DFT results

LDA predicts that Co [Im-3m] has a DOS within ~0.2 eV of E_F of 1.565 states/eV per atom, a ⟨v_F⟩ of 2.918 10⁵ m/s, a spin polarization P close to the Fermi level of -80.38 % and a highest spin moment of any atom of 1.642 μB. In experiments on Co (Im-3m), the ordered moment is 1.7 μB (film, for Co). GGA-PBEsol predicts that YNi2B2C [I4/mmm] (-2% (001) biaxial strain) has a DOS within ~0.2 eV of E_F of 0.482 states/eV per atom, a Drude ħω_p (rms average over x, y and z) of 4.708 eV, a basal-plane Drude plasma energy ħω_p of 4.746 eV, a ħω_p,c of 4.631 eV, a ρ × λ (directional average) of 9.765 10⁻¹⁶ Ω m² and a resistivity–mean free path product in the basal plane of 9.791 10⁻¹⁶ Ω m². Experimentally, unstrained YNi2B2C (I4/mmm) has a plasma energy of 4.25 eV (by reflectance and electron energy loss).